| Formula | Space group | Case | lab value | Theory | Atomic volume [Å³ per atom] |
|---|---|---|---|---|---|
| Zn4O3S | I-42m, tetragonal | at 12 GPa | - | BEEF-vdW | 13.0 |
| rhombohedral LAO | - | +1.6% biaxial strain in the (10-10) plane | unstrained LaAlO3 (R-3c): volume 10.85 Å³/atom (diffraction) | PBEsol | 11.0 |
| Ba3Fe2TiO9 | P-3m1 | - | - | r2SCAN+U | 13.1 |
| HfSe5 | Cmcm, orthorhombic | - | - | optB88-vdW | 26.6 |
| Pt2Ni3AgAl6 | Amm2, orthorhombic | - | - | r²SCAN | 13.3 |
| chalcopyrite magnesium silicon phosphide | - | - | volume 20.65 Å³/atom (diffraction) | SCAN+rVV10 | 20.6 |
| Ce2Ni7-type Gd2Co7 | - | - | Gd2Co7 (R-3m): volume 14.70 Å³/atom (diffraction) | r²SCAN | 14.5 |
| Fe2AgGa3 | P4/mmm, tetragonal | spins alternating (100) planes | - | PBEsol | 13.1 |
| Na2TlNbS4 | Fmm2, orthorhombic | - | - | r2SCAN+rVV10 | 24.4 |
| SrMgI4 | Pnma, orthorhombic | - | - | r2SCAN+rVV10 | 43.9 |
| Bi2FeMoO7 | P4_1, tetragonal | - | - | r2SCAN+rVV10 | 13.1 |
| Sr2AlSbO5 | P21 | - | - | r²SCAN | 15.2 |